DFT results

When ThBeAlC2 (space group P3m1) (wavelength: 633, thickness: 10) is calculated with r2SCAN meta-GGA, the least plasma energy over polarisations is 2.12 eV, the reflectance at 633 nm is 35 %, the plasmonic quality −ε1/ε2 at 633 nm is 0.00, the lightness L* is 67, the redness a* is -1 and the yellowness b* is -5.
We ran DFT (PBEsol) on rutile MgF2 (remark: without LO-TO splitting) and found that its highest zone-center phonon is 507 cm⁻¹. Experimentally, it has a highest zone-centre phonon of 515 cm⁻¹ (polarized Raman scattering at room temperature).
We ran r2SCAN meta-GGA on CoPS3 (space group C2/m) and found that its volume is 20 Å³ per atom.
When a neutral P-on-Se antisite defect (4-fold site) in NaPSe2 (space group C2/m) (32-atom simulation cell) is calculated with RPBE, the net spin moment of the cell is 1 μB and the largest spin moment on one atom is 0.128 μB.
When SrGa2Bi2 (space group P63/mmc) is calculated with r2SCAN meta-GGA, the density is 6.75 g/cm³, the energy above competing phases is 30 meV/atom, the cohesive energy is 2.83 eV/atom and the states at Fermi level is 0.03 per eV per atom.
We ran r2SCAN meta-GGA on matlockite-type CaBrF and found that its change of the mean refractive index with pressure is 42.49 10⁻³ per GPa, its largest stress-optic coefficient is 23.95 per TPa, its largest acousto-optic figure of merit for longitudinal sound is 100.51 10⁻¹⁵ s³/kg and its largest Brillouin figure n⁷p²/ρv is 313.2 10⁻⁹ m² s/kg.
We ran DFT (PBEsol) on cubic ReO3 (pressurized to 15 GPa) and found that its elastic constant C44 is 62.35 GPa, its Poisson's ratio (Hill average) is 0.313, its longitudinal speed of sound in a polycrystal is 8.173 km/s, its transverse speed of sound in a polycrystal is 4.266 km/s and its elastic Debye temperature is 609.3 K. As measured, ReO3 (ReO3 type, Pm-3m) at ambient pressure has a C44 of 68 GPa (single crystal, 303 K, free vibration resonance). As measured, ReO3 (cubic, Pm-3m) at ambient pressure has a Poisson's ratio of 0.212 (300 K, Hill average from single-crystal elastic constants, ultrasonic pulse) and a Debye temperature of 544.8 K (single crystal, 300 K, from elastic constants, from Hill average of single-crystal elastic constants, ultrasonic pulse).
When Cs2Cd2O3 (space group P21/m) is calculated with r2SCAN+rVV10, the volume is 21 Å³ per atom.
We ran r2SCAN meta-GGA on SrCuSi (space group P63/mmc) and found that its density is 4.39 g/cm³, its cohesive energy is 3.84 eV/atom and its states at Fermi level is 0.63 per eV per atom.
When beta-SeO2 (space group Pmc21) is calculated with HSE06 hybrid DFT, the theoretical band gap is 5.2 eV.
When Pb2BrF3 (space group P-3m1) is calculated with DFT (PBE), the formation energy is -2.0 eV per atom.
We ran HSE06@PBE on RbBiS2 (space group R-3m) and found that its theoretical smallest direct gap is 2.431 eV.
When KNa2AuO2 (space group Pnnm) is calculated with r2SCAN meta-GGA, the volume is 18 Å³ per atom. Experimentally, KNa2AuO2 (Pnnm) has a volume of 18.71 Å³/atom (diffraction).
We ran r2SCAN+rVV10 on KIn4Cl5 (space group P-1) and found that its density is 3.71 g/cm³ and its cohesive energy is 3.03 eV/atom.
We ran r2SCAN meta-GGA on ScGa3O6 (space group R3) and found that its density-of-states mass of the electrons is 0.34 mₑ, its electron mass in the lightest direction is 0.33 mₑ, its electron mass in the heaviest direction is 0.38 mₑ, its electrons' distance to the next band at their edge is 1.87 eV, its density-of-states mass of the holes is 10.15 mₑ and its hole mass in the lightest direction is 2.99 mₑ.
We ran vdW-DF3-opt2 on AgAuTe4 (space group P2/c) and found that its density is 8.08 g/cm³, its energy above competing phases is -12 meV/atom and its states at Fermi level is 0.15 per eV per atom. As measured, AgAuTe4 (P2/c) has a density of 8.1 g/cm³.
When SbCuS2 (space group P3m1) is calculated with DFT (PBE), the volume is 21 Å³ per atom. In experiments on SbCuS2 (Pnma), the volume is 20.70 Å³/atom (diffraction).
When AuPbBi (space group F-43m) is calculated with PBEsol with the coupling to phonons, with spin-orbit coupling, the Sommerfeld coefficient γ, with spin-orbit coupling is 4.73 mJ/(mol K²).
When Cs8Ta7SbF48 (space group R-3) is calculated with r2SCAN meta-GGA, the electronic permittivity is 2.13, the lowest optical vibration at Γ is 20 cm⁻¹ and the highest vibration at Γ, with the longitudinal shift is 684 cm⁻¹.
We ran PBE+D3(BJ) on a freestanding sheet of 1T-PtSSe (4-layer stack) and found that its cleavage energy is 0.8 J/m².
We ran DFT (PBEsol) on alpha-Li2O (ε_biax = -3% in the (001) plane, all other strains zero) and found that its mean distance to the nearest neighbour is 1.942 Å, its shortest distance from Li to its first shell of neighbours is 1.942 Å and its longest distance from Li to its first shell of neighbours is 1.942 Å.
We ran DFT (PBE) on CdHfO3 (space group Pnc2) and found that its density is 8.59 g/cm³, its energy above competing phases is 76 meV/atom and its cohesive energy is 5.71 eV/atom.
When Li2HgB2 (space group P-6m2) is calculated with DFT (PBE), the formation energy is -0.2 eV per atom.
We ran derived from a switching path (energies and Berry phases in r2SCAN) on NaLiMg2Cl6 (space group R3) and found that its ideal switching field over the depolarising field P/ε0 is 6.59 % and its depth of the polar well as a share of the barrier is 100 %.